Simulation summary

r²SCAN run on Ag2(BF4)F2 (Pmc2_1) finished: Ag 4d PDOS at EF (states/eV/Ag atom) = 0.64, B 2p PDOS at EF (states/eV/B atom) = 0.002, F 2p PDOS at EF (states/eV/F atom) = 0.097
PBEsol+DMFT run on MgVSe2 (C2/m) finished: maximum PM-phase persistent d-shell moment = 2.975 μ_B, instantaneous d-shell moment (maximum over sites) = 3.093 μ_B
HSE run on YFe4Sn6, (001)-cut slab, thickness ≈ 9 Å, indices referred to the ordered cell, Si substituted for the outermost Sn finished: computed bandgap = 0.00 eV
r²SCAN+rVV10 run on Ba2GaAsTe5 (Pnma) finished: effective mass of holes in the b direction = 1.7 m0, hole effective mass along c = 3.1 m0, hole effective mass along [100] = 6.1 m0
r²SCAN+U+rVV10 run on CsTl2MoBr6 (P21/c) finished: main component Vzz of the EFG tensor at Cs = -6.85 ×10²¹ V/m², cesium electric field gradient (EFG) asymmetry parameter = 0.88, absolute value of eQV_zz/h at the cesium nucleus = 0.568 MHz, Cs NQR frequency ν_NQR (highest line) = 0.112 MHz, main component Vzz of the EFG tensor at Tl = 4.21 ×10²¹ V/m², thallium electric field gradient (EFG) asymmetry parameter = 0.77
r²SCAN run on Mo2RhAl9 (P312) finished: room-temperature resistivity = 45.1 micro-ohm cm
r²SCANh run on MgSiN2 (R3m), fixed MgGeN2 cell finished: computed Eg^dir = 2.253 eV; vs lab value: MgSiN2 (Pna21): smallest direct gap = 6.35 eV (film, optical transmittance)
GLLB-SC run on zinc-blende CdS (F-43m), +1.5% shear strain between [110] and [001] finished: computed bandgap = 2.25 eV; vs lab value: unstrained CdS (zincblende, F-43m): band gap = 2.4 eV (300 K, direct)
r²SCAN+rVV10 run on TlAgCa2Br6 (R3) finished: energy above hull (E_hull) = 51 meV per atom, cohesive energy = 3.50 eV/atom, crystallographic density Dx = 4.55 g/cm³, formation enthalpy with spin-orbit coupling = -1.597 eV/atom
GGA-PBEsol run on BeZn4Se2Te3 (Cm) finished: lowest Γ-point phonon frequency excluding acoustic modes (imaginary reported as negative) = 46.61 cm-1
HSE run on WMoRuPt (Ama2), on the lattice of NbMoRuPt finished: computed bandgap = 0.00 eV
r²SCAN run on Tl2BaO2 (R-3m) finished: crystallographic density Dx = 8.32 g/cm³, decomposition energy (negative if stable) = 17 meV per atom, cohesive energy = 3.89 eV/atom
r²SCAN run on W2IrPt (Pmm2) finished: computed bandgap = 0.00 eV
r²SCAN run on ZrTi5Ru6 (Immm) finished: K0 = 221 GPa
r²SCAN+rVV10 run on Ag2CdSnPo4 (I-42m) finished: formation energy per atom = -0.04 eV/atom
GGA-PBEsol run on BaYLiSSe2 (Cmcm) finished: average volume per atom = 24.5 Å^3/atom
r²SCAN run on Ca3V2Cu2P4 (P-3m1) finished: average volume per atom = 18.4 Å^3/atom
r²SCAN+rVV10 with HSE06 band edges run on δ-GeS2, S self-interstitial (remark: further charges may be stable) finished: free-to-bound emission linewidth at 300 K (electron capture in charge state +1) = 0.27 eV
r²SCAN run on LaMgSi (P4/nmm) finished: main component Vzz of the EFG tensor at La = 6.67 ×10²¹ V/m², lanthanum electric field gradient (EFG) asymmetry parameter = 0.00, absolute value of eQV_zz/h at the lanthanum nucleus = 33.2 MHz, La NQR frequency ν_NQR (highest line) = 7.12 MHz, main component Vzz of the EFG tensor at Mg = -0.50 ×10²¹ V/m², magnesium electric field gradient (EFG) asymmetry parameter = 0.00
r²SCAN+U run on NiAs2O6 (P-31m), (10-12) face, O-terminated, with As beneath finished: shift of the outer O atoms toward the vacuum, relative to the slab midplane = 0.10 angstrom
r²SCAN run on Pb2HgNpO8 (Cmmm) finished: Np spin moment magnitude (with SOC) = 0.92 μ_B
LDA run on IrGaGe (F-43m) (remark: without LO-TO splitting) finished: top zone-centre optical mode = 180 cm-1
BLYP run on MgGeO3 ilmenite finished: formation energy per atom = -2.18 eV/atom; vs lab value: MgGeO3 (phase not stated): formation enthalpy = -1208.3 kJ/mol (298 K)
r²SCAN run on CoSn2/Ge (100) interface finished: γ_int = 0.72 J/m^2